First-principles data

Compound, Space group, System, Functional, Remark, Result, observed
cubic ZnRuCoNb, F4̄3m, "(100) face, outermost layer a half-occupied layer of CoRu, subsurface NbZn", r2SCAN, -, mean in-plane tensile surface stress 2.3 N/m, -
monoclinic Zn₃Mg₄Sb₂O₁₂, C2/c, -, r2SCAN, -, CBM effective mass 0.32 m_e, -
tetragonal CdHg₂CaF₈, I4̄m2, -, r2SCAN, -, formation energy -2.49 eV per atom, -
tetragonal Al₂AgNaTe₄, I4̄, -, r2SCAN+rVV10 shifted to the HSE06 gap, -, calculated absorption onset energy minus bandgap 0.22 eV; direct absorption onset at α = 10 μm⁻¹ 3.19 eV; direct absorption coefficient at 589 nm 0.00 per μm; maximum theoretical PV efficiency for a 0.5-micrometer-thick absorber (direct absorption only) 10.3 %, -
orthorhombic MnLa₃S₆, Cmc2₁, -, r2SCAN+rVV10, -, square root of the a-axis mean-square displacement of La at 298 K 0.102 Å; r.m.s. amplitude of vibration of lanthanum parallel to the b axis at 298 K 0.106 Å; u_rms of La along c at 298 K 0.101 Å; square root of the a-axis mean-square displacement of Mn at 298 K 0.129 Å; r.m.s. amplitude of vibration of manganese parallel to the b axis at 298 K 0.111 Å; u_rms of Mn along c at 298 K 0.096 Å, -
Zr5Te4, I4/m, +1% uniaxial strain along [100], r2SCAN, -, cell volume per atom 25.5 Å³ per atom, "unstrained Zr5Te4 (I4/m): volume 24.74 Å³/atom (293 K, diffraction)"
orthorhombic YF₃, -, Hf-for-Y substitution (Hf_Y), r2SCAN with HSE06 band edges, -, unpaired-electron count n_unp at a net charge of +1 0.00; unpaired-electron count n_unp at a net charge of 0 1; unpaired-electron count n_unp at a net charge of -1 0.00; unpaired-electron count n_unp at a net charge of -2 1; unpaired-electron count n_unp at a net charge of -3 0.00, -
monoclinic Bi₂Ba₂O₅, P2₁/c, free carriers (electrons), r2SCAN + spin-orbit coupling, -, peak thermoelectric power factor per relaxation time at 300 K 3.3 ×10¹⁰ W/(m K² s); peak thermoelectric power factor per relaxation time at 600 K 8.7 ×10¹⁰ W/(m K² s); peak thermoelectric power factor per relaxation time at 900 K 14 ×10¹⁰ W/(m K² s), -
4H-SiC, P63mc, F on C's site next to Sc on Si's site, r2SCAN, -, binding energy Eb (energy cost of separating the pair) for F_C[+3] + Sc_Si[−1] → (F_C-Sc_Si)[+2] 2.81 eV; binding energy Eb (energy cost of separating the pair) for F_C[+2] + Sc_Si[−1] → (F_C-Sc_Si)[+1] 2.55 eV; binding energy Eb (energy cost of separating the pair) for F_C[+1] + Sc_Si[−1] → (F_C-Sc_Si)[0] 1.96 eV; binding energy Eb (energy cost of separating the pair) for F_C[0] + Sc_Si[−1] → (F_C-Sc_Si)[−1] 1.99 eV, -
Ba2LuAuO6, Fm-3m, -, r2SCAN shifted to the HSE06 gap, -, direct absorption onset at α = 10 μm⁻¹ 3.41 eV; direct absorption coefficient at 589 nm 0.00 per μm; maximum theoretical PV efficiency for a 0.5-micrometer-thick absorber (direct absorption only) 2.4 %, -
Sr4BiPO, I4mm, -, r2SCAN, signs depend on the cell's orientation, second-order NLO tensor element d33 9.35 pm/V; second-order NLO tensor element d31 -6.15 pm/V, -
K2FeCl2F2, C2/m, -, r2SCAN+U, -, "n-type DOS effective mass 0.85 m_e; Nc at 300 K 2e+19 per cm³; energy difference from the first conduction band to the next with the same spin 0.12 eV; E_CBM(opposite spin) − E_CBM 0.37 eV; effective mass of holes 27 m_e; m*_DOS,h 20 m_e", -